First-principles data

ordered AlAs0.2Sb0.8 (Imm2) by DFT (r2SCAN) => lowest ω_opt(Γ) (< 0 if imaginary) 59.06 1/cm, orientation-averaged phonon thermal conductivity at 300 K 37.43 W/(m·K), isotopically pure lattice thermal conductivity κ_pure at 300 K, averaged over x, y and z 38.51 W/(m·K)
PbSi2CGe2 (P3m1), +1% biaxial strain in the (11-20) plane by DFT (r2SCAN) => lowest ω_opt(Γ) (< 0 if imaginary) 60.55 1/cm
Si5Sn (P3m1) by hybrid DFT (HSE06) => lowest ω_opt(Γ) (< 0 if imaginary) 72.72 1/cm
Hf3VC4 (Pm-3m) by PET-OMAD-S (machine-learned potential) => lowest ω_opt(Γ) (< 0 if imaginary) 124.0 1/cm
Al3BN3Sb (P3m1) by DFT (PBEsol) => lowest ω_opt(Γ) (< 0 if imaginary) 46.95 1/cm
TaPt5 (Cmmm) by hybrid DFT (HSE06) => lowest ω_opt(Γ) (< 0 if imaginary) 94.41 1/cm
MnPd5 (P-62m) by SevenNet-0 (machine-learned potential) (remark: not the ground state) => lowest ω_opt(Γ) (< 0 if imaginary) 70.26 1/cm
Sc2SiTe (R3m) by PET-MAD-S 1.6 (machine-learned potential) => lowest ω_opt(Γ) (< 0 if imaginary) 130.5 1/cm
Ti3V3C4Si2 (P3m1) by PET-OMAD-S (machine-learned potential) => lowest ω_opt(Γ) (< 0 if imaginary) 97.28 1/cm
alpha-Ge3N4, +1.2% uniaxial strain along [11-20] by DFT (r2SCAN) => lowest ω_opt(Γ) (< 0 if imaginary) 118.0 1/cm, direction-averaged optical dielectric constant 4.804, zero-frequency electronic refractive index (directional average) 2.192 [measured: unstrained Ge3N4 (Fd-3m): refractive index = 2.4 (Brillouin scattering combined with laser ultrasonics)]
Sn5SSe2Te2 (R3m), on the lattice of Pb5SSe2Te2 by PET-OMat-S (machine-learned potential) => lowest ω_opt(Γ) (< 0 if imaginary) 12.92 1/cm
Ni3Sb (Pm-3m) by DFT (PBEsol) => lowest ω_opt(Γ) (< 0 if imaginary) 149.8 1/cm